{"formula": "Co3Rh", "sg": "No. 187", "case": "-0.5% uniaxial deformation along [0001]", "xc": "CHGNet 0.3.0 (machine-learned potential)", "volume [Å³/atom]": 11.9}
{"formula": "Br8Na2NbRb", "sg": "No. 2", "xc": "r2SCAN+rVV10", "volume [Å³/atom]": 34.3}
{"formula": "Sr2Pd6Ge", "sg": "C2/m", "xc": "r2SCAN", "volume [Å³/atom]": 19.1}
{"formula": "CoCu2F9K3", "sg": "No. 123", "xc": "r2SCAN+U", "volume [Å³/atom]": 13.2}
{"formula": "AsSiTe3", "sg": "No. 160", "xc": "r2SCAN", "volume [Å³/atom]": 28.0}
{"formula": "Co4Fe", "sg": "No. 87", "xc": "r2SCAN", "volume [Å³/atom]": 11.0}
{"formula": "ZrAl3-type InPd3", "sg": "No. 139", "case": "+1.5% uniaxial deformation along [001]", "xc": "r2SCAN", "volume [Å³/atom]": 16.1}
{"formula": "Cl6LiNpPb", "sg": "No. 163", "xc": "r2SCAN+rVV10", "volume [Å³/atom]": 27.4}
{"formula": "TiZn", "sg": "No. 123", "xc": "r2SCAN", "volume [Å³/atom]": 15.4}
{"formula": "BSe2Ti6", "sg": "No. 189", "xc": "r2SCAN", "volume [Å³/atom]": 14.7}
{"formula": "AuLa2Pd2", "sg": "No. 65", "xc": "r2SCAN", "volume [Å³/atom]": 23.9}
{"formula": "Y8Cu5AuZn2", "sg": "I4/mmm", "xc": "MACE-MPA-0 (machine-learned potential)", "volume [Å³/atom]": 22.0}
{"formula": "BRu", "sg": "No. 109", "xc": "r2SCAN", "volume [Å³/atom]": 10.1}
{"formula": "Hg2STe", "sg": "No. 122", "xc": "HSE06", "volume [Å³/atom]": 30.3}
{"formula": "GeNbNi", "sg": "No. 129", "xc": "OFR2", "volume [Å³/atom]": 14.1}
{"formula": "BeAg2VSe4", "sg": "I-4", "xc": "MACE-MPA-0 (machine-learned potential)", "volume [Å³/atom]": 23.6}
{"formula": "F5OScW", "sg": "No. 87", "xc": "r2SCAN+U", "volume [Å³/atom]": 15.7}
{"formula": "TlGaSeTe", "sg": "P-6m2", "xc": "optB88-vdW", "volume [Å³/atom]": 31.7}
{"formula": "O12V6W", "sg": "No. 148", "xc": "HSEsol", "volume [Å³/atom]": 9.9}
{"formula": "Br6Ga2Pb", "sg": "No. 146", "xc": "LDA", "volume [Å³/atom]": 30.8}
{"formula": "O4TbV", "sg": "No. 141", "xc": "r2SCAN", "volume [Å³/atom]": 13.4, "lab value": "volume = 13.58 Å³/atom (diffraction)"}
{"formula": "Co2NiPd2Pt5Cu6", "sg": "P1", "xc": "r2SCAN", "volume [Å³/atom]": 13.2}
{"formula": "Co5GaMn4", "sg": "No. 123", "xc": "r2SCAN+rVV10", "volume [Å³/atom]": 11.5}
{"formula": "B2In3N4P", "sg": "No. 119", "xc": "PET-OMAD-S (machine-learned potential)", "volume [Å³/atom]": 12.6}
{"formula": "Ni6SiTe2", "sg": "No. 107", "xc": "r2SCAN", "volume [Å³/atom]": 14.1}
{"formula": "B-type O3Sc2", "xc": "PBEsol", "volume [Å³/atom]": 11.0, "lab value": "O3Sc2 (Ia-3): volume = 11.92 Å³/atom (diffraction)"}
{"formula": "MoNb2Ti", "sg": "No. 123", "case": "+1% uniaxial deformation along [001]", "xc": "LDA", "volume [Å³/atom]": 16.2}
{"formula": "NaSbSr", "sg": "No. 216", "xc": "MS2", "volume [Å³/atom]": 36.8}
{"formula": "Ga3B2As5", "sg": "Imm2", "xc": "PBEsol", "volume [Å³/atom]": 18.6}
{"formula": "Ca5InPd4", "sg": "No. 123", "xc": "r2SCAN", "volume [Å³/atom]": 22.8}
{"formula": "AcCd2Zn2", "sg": "No. 139", "xc": "r2SCAN", "volume [Å³/atom]": 23.5}
{"formula": "Ni2SiO4", "sg": "Fd-3m", "xc": "r2SCAN0", "volume [Å³/atom]": 9.2, "lab value": "volume = 9.30 Å³/atom (296 K, diffraction)"}